Simulation summary

Li2HfC3N6 (space group R-3c, #167) | DFT-r2SCAN | volume 11 Å³ per atom
Sc2Y3Si3 (space group P63/mcm, #193) | DFT-r2SCAN | volume 23 Å³ per atom
RuIrGeV (space group P4mm, #99) | DFT-r2SCAN | volume 14 Å³ per atom
L10 CuAu (space group P4/mmm) | DFT-PBEsol | volume 14 Å³ per atom [expt.: volume = 14.39 Å³/atom (diffraction)]
MgBaPH (space group P4/nmm, #129) | DFT-r2SCAN | volume 22 Å³ per atom
Th3NaPSe5 (space group Pmn21, #31) | r²SCAN+rVV10 | volume 26 Å³ per atom
Bi3Au2Pd (space group R3m, #160) | DFT-r2SCAN | volume 25 Å³ per atom
Al2RhRu (space group P4/mmm, #123), superlattice with a 1 + 1 repeat | PET-OMAD-S (machine-learned potential) | volume 13 Å³ per atom